Computed values

- Si3Ge2C (Imm2): r2SCAN volume 16.9 Å³/atom
- orthorhombic FrCs3Br4 (Cmmm): PBEsol+D4+SOC volume 45.9 Å³/atom
- orthorhombic Rb2LiSrBr5 (Cmc2_1): r2SCAN+rVV10 volume 33.5 Å³/atom
- RbLiZnS2 (I-4m2): r2SCAN volume 21.6 Å³/atom
- rhombohedral Li4Sc3NpSe8 (R-3m): r2SCAN volume 21.7 Å³/atom
- tetragonal FeTiO4 (I-4m2): r2SCAN+U volume 11.2 Å³/atom
- tetragonal La2TcO5 (I4/m): r2SCAN volume 14.9 Å³/atom
- monoclinic Lu2HgO4 (C2/m): r2SCAN volume 14.0 Å³/atom
- BaNiF6 (R-3m): r2SCANh volume 13.3 Å³/atom
- Ca3Fe2O7 (Cmc21): r2SCAN+U volume 11.4 Å³/atom
- monoclinic Ba3Sb2P4 (P2_1/c): r2SCAN volume 31.3 Å³/atom
- tetragonal PtRhB2 (I-4m2): rev-vdW-DF2 volume 13.5 Å³/atom
- monoclinic VS3O9 (Cc): r2SCAN+U volume 13.8 Å³/atom
- hexagonal Hf2PdN (P6_3/mmc): PET-MAD-S 1.6 (machine-learned potential) volume 15.2 Å³/atom
- monoclinic C8H16HgN6S2 (C2/c): r2SCAN+rVV10 volume 11.0 Å³/atom
- monoclinic PdPtBi2O8 (P2/m), -1% biaxial strain parallel to (100): PET-OMAD-S (machine-learned potential) volume 12.8 Å³/atom
- hexagonal SnTaTe2 (P-6m2): r2SCAN+rVV10 volume 28.1 Å³/atom
- cubic TaCoNiAl (F-43m), superlattice, 1/1 stacking: HSE06 volume 12.8 Å³/atom
- orthorhombic PtAsS (Pmn2_1): SevenNet-l3i5 (machine-learned potential) volume 19.0 Å³/atom
- monoclinic Tl3Pu2ZrTe6 (C2/m): r2SCAN+rVV10 volume 33.9 Å³/atom
- monoclinic NiFeS4 (P2_1/c): r2SCAN volume 14.2 Å³/atom
- Y5Mg2Fe2 (Cmce): r2SCAN volume 26.4 Å³/atom
- tetragonal Y5BS4 (I4/m): r2SCAN volume 21.0 Å³/atom
- tetragonal ScSeF (P4/nmm): PET-MAD-S 1.6 (machine-learned potential) volume 15.2 Å³/atom
- orthorhombic MnCo2Zn (Imm2): r2SCAN volume 12.2 Å³/atom
- triclinic ordered ZnPbSb0.5P0.5As (P1): PET-OMAD-S (machine-learned potential) volume 26.8 Å³/atom
- tetragonal CsK2MnSe4 (I-42m): PBEsol volume 35.2 Å³/atom
- rhombohedral Pb4SnS4Se (R-3m): r2SCAN volume 26.8 Å³/atom
- Li6Gd2UN6 (P-31m): r2SCAN volume 11.6 Å³/atom
- orthorhombic Fe3Pd2Pt (Cmmm): r2SCAN volume 13.8 Å³/atom
- NaSmP2S6 (P21/c): PBE0 volume 22.6 Å³/atom [experiment: volume = 21.80 Å³/atom (diffraction)]
- monoclinic Pb2YNbO6 (C2/m), +1.6% biaxial strain parallel to (001): PBEsol volume 14.3 Å³/atom